GdCrS₃ (Pnma, no. 62); DFT-r2SCAN; cell volume per atom 18 Å³/atom
MgSiO3 (R32); DFT-r2SCAN; cell volume per atom 9 Å³/atom [measured: MgSiO3 (Pbca): volume = 10.39 Å³/atom (diffraction)]
NbAs2 (C2/m), +1.5% biaxial strain in the (001) plane; optPBE-vdW; cell volume per atom 19 Å³/atom [measured: unstrained NbAs2 (C2/m): volume = 18.01 Å³/atom (295 K, diffraction)]
PdAu₂Cu₂Zn₂ (C2/m, no. 12); DFT-PBEsol; cell volume per atom 14 Å³/atom
ditungsten nitride (P6₃/mmc, no. 194); DFT-r2SCAN; cell volume per atom 12 Å³/atom
Mg3ZnSeTe3 (Pm); BEEF-vdW; cell volume per atom 32 Å³/atom
shandite Co₃Sn₂S₂; DFT-r2SCAN; cell volume per atom 15 Å³/atom [measured: volume = 15.54 Å³/atom (diffraction)]
ThHS (I4/mmm); r2SCAN+rVV10; cell volume per atom 18 Å³/atom
VMnAu (P4/nmm, no. 129); DFT-PBEsol; cell volume per atom 13 Å³/atom
Cu2CaSiS3Se (Cm); DFT-PBEsol; cell volume per atom 20 Å³/atom
Cs2TlScS4 (Fddd); r2SCAN+rVV10; cell volume per atom 34 Å³/atom
Ca₂MgRh₄Sb₃ (P4̄m2, no. 115); DFT-r2SCAN; cell volume per atom 21 Å³/atom
Ni3C (R-3c); DFT-PBEsol; cell volume per atom 9 Å³/atom
VIr2 (I41/amd); MACE-MPA-0 (machine-learned potential); cell volume per atom 14 Å³/atom
SrNb (P3̄m1, no. 164); DFT-r2SCAN; cell volume per atom 39 Å³/atom
Zr₂CrN (P3̄m1, no. 164); PET-OMat-S (machine-learned potential); cell volume per atom 16 Å³/atom
Sn0.875Mn0.125S (Pnma), random alloy; r2SCAN+rVV10 (remark: The cell didn't keep the structure that is given, since its atoms moved up to 1.0 Å from their sites and its layers have bonded to each other (one Mn-S contact between them has closed from 3.42 to 2.52 Å), so its values are those of a distorted form); cell volume per atom 24 Å³/atom
zinc-blende copper monofluoride; vdW-DF3-opt2; cell volume per atom 14 Å³/atom
YNb₂O₃ (P1̄, no. 2); DFT-r2SCAN; cell volume per atom 14 Å³/atom
Zn5In2S8 (I-4m2); DFT-PBEsol; cell volume per atom 21 Å³/atom
InGaS₂ (I4/mcm, no. 140); DFT-PBEsol; cell volume per atom 22 Å³/atom
Fe₇Pd₄Ga (P3̄m1, no. 164); DFT-r2SCAN; cell volume per atom 13 Å³/atom
Rb₂VBr₅ (I4mm, no. 107), -0.8% axial strain in the [001] direction; DFT-r2SCAN; cell volume per atom 37 Å³/atom
vanadium metal (Fd3̄m, no. 227); DFT-PBEsol; cell volume per atom 13 Å³/atom [measured: V (Im-3m): volume = 13.82 Å³/atom (diffraction)]
PtPd₇ (Cmmm, no. 65); PET-MAD-S 1.6 (machine-learned potential); cell volume per atom 15 Å³/atom
WMo2O8 (P-3m1); r2SCAN+rVV10; cell volume per atom 15 Å³/atom
BaSr₂MnS₄ (Cmcm, no. 63); r2SCAN+rVV10; cell volume per atom 27 Å³/atom
In₂SiGeO₆ (P31m, no. 157); DFT-HSE06; cell volume per atom 14 Å³/atom
low-temperature 2H-barium manganese trioxide; r2SCAN+U; cell volume per atom 14 Å³/atom [measured: volume = 13.46 Å³/atom (diffraction)]
YLaO3 (R32); DFT-PBEsol; cell volume per atom 16 Å³/atom
V₄Ru₄Ir₅ (I4/m, no. 87); PET-MAD-S 1.6 (machine-learned potential); cell volume per atom 14 Å³/atom
GaAl₄AsSb₄ (Imm2, no. 44); DFT-HSE06; cell volume per atom 28 Å³/atom